composition, source, unit cell volume [Å³]
"NpRh3 (Pm-3m, Z = 1, X-ray powder diffraction)", measured, 65.65
"YMo6S8 (rhombohedral, R-3, 45 atoms per cell, hexagonal axes)", measured, 803.3